With EAM (force field), we obtain for hcp Ti (uniaxial ε_[0001] = +2.25%, ε_⊥ = 0) a minimum optical phonon frequency ω_min at the Γ point (imaginary modes negative) of 141.3 cm^-1.
Calculations on Ta3NbC4 [P4/mmm] with DFT-PBEsol (remark: without LO-TO splitting) yield a highest-frequency Γ mode without LO–TO splitting of 656 cm^-1.
With DFT-r2SCAN, we obtain for HfW2O6 [P42/mnm] a bulk modulus of 249 GPa.
Experimentally, CoSe2 (Pa-3) has a volume of 16.76 Å³/atom (diffraction). Calculations on cubic CoSe₂ with DFT-PBE yield a V/N of 16.5 Å³/atom.
Calculations on Mo₃LiC₂O₂ [P6₃/mmc, hexagonal] with the learned potential PET-MAD, at its own relaxed structure and not DFT's yield a volume after relaxation with a machine-learning potential only of 9.79 Å³/atom, a ΔE_f (MLIP-only relaxation) of -1.132 eV per atom and a ML-potential energy above competing phases at the potential's own optimised structure of -16 meV/atom.
Calculations on Ga₂NbZr₃ [P-3m1, trigonal] with phonons alone in r²SCAN, at 300 K yield a mean free path of conduction electrons at 300 K with the r2SCAN meta-GGA of 3.5 nm.
With DFT-r2SCAN, we obtain for AlOsTa₂ [F-43m, cubic] (spin polarisation off) a D_calc of 15.04 g/cm^3, a cohesive energy of the solid of 7.05 eV per atom and a DOS at E_F of 1.17 per eV per atom.
Calculations on RbI₃ [Fmmm, orthorhombic] with rev-vdW-DF2 yield a magnetic moment per atom of 0.00 Bohr magnetons per atom.